Calculated properties

According to DFT (r2SCAN), SrHg2F8 (I-4) has a formation energy per atom of -2.06 eV atom⁻¹.
At the SevenNet-l3i5 (machine-learned potential) level, Hf3ZrNi4Ga2Sb2 (C2) shows a Hill shear modulus of 37.99 GPa, a VRH-averaged elastic modulus E of 104.1 GPa, a maximum zone-centre vibrational frequency of the computational cell of 229.9 cm-1, a formation energy referenced to the I-42d phases of Zr2Ni2GaSb and Hf2Ni2GaSb of 0.449 meV atom⁻¹, a VRH Poisson's ratio of 0.370 and a polycrystalline longitudinal sound velocity of 4.435 km s⁻¹.
At the DFT (r2SCAN) level, Ni5CuGa6 (Cmmm) shows a product of resistivity and electron mean free path along the least favourable axis of 9.95 ×10⁻¹⁶ Ω m².
According to BLYP, the (0001) surface of VIr3 (P63/mmc) (4.3 Å film) (remark: doubtful: it includes the strain energy of another functional's geometry) has a surface energy of 2.01 J/m².
According to hybrid DFT (HSE06), CsTlRuO4 (I-4) has a calculated direct gap Eg^dir of 2.30 eV.
According to r2SCAN+U, SrNi2(PO4)2 (P-1) has a K0 of 90 GPa.
According to BLYP, Zr3Sn (Pm-3m) has a mean atomic volume of 23.4 Å^3/atom. In the lab, Zr3Sn (Pm-3n) shows a volume of 22.31 Å³/atom (diffraction).
At the DFT (PBEsol) level, Zr6ZnSb2 (P-62m) (external pressure of 1 GPa) shows a mean atomic volume of 21.1 Å^3/atom.
According to DFT (PBEsol), TiNi2B2 (I4/mmm) has a lowest zone-centre optic mode frequency (negative when imaginary) of 206.0 cm-1, a phonon-induced electrical resistivity parallel to the basal plane at room temperature of 21.16 μΩ cm, a phonon-limited electrical resistivity ρc at room temperature of 8.964 μΩ cm, a λ of 0.356 and a 300 K electron mean free path of 6.893 nm.
At the HSE06+SOC level, holes in Ca2VN3 (C2/c) shows a thermopower S with 1e+18 carriers/cm³ at room temperature of 625 uV/K, a thermopower S with 1e+19 carriers/cm³ at room temperature of 428 uV/K, a thermopower S with 1e+20 carriers/cm³ at room temperature of 244 uV/K and a thermopower S with 1e+21 carriers/cm³ at room temperature of 96 uV/K.
According to DFT (r2SCAN), Ca4InO5 (I4/m) has an abs(CQ) for In of 60.3 MHz and a position of the highest-frequency peak in the indium NQR spectrum of 10.0 MHz.
At the r2SCAN+rVV10 level, Ba3Ag3InTe6 (Cmc2_1) shows a linear pressure coefficient of Eg of -1.4 meV/GPa, a calculated volume deformation potential of the band gap aV of 0.05 eV, a calculated direct-gap volume deformation potential aV of 0.05 eV and an inverse volume compressibility of 33.6 GPa.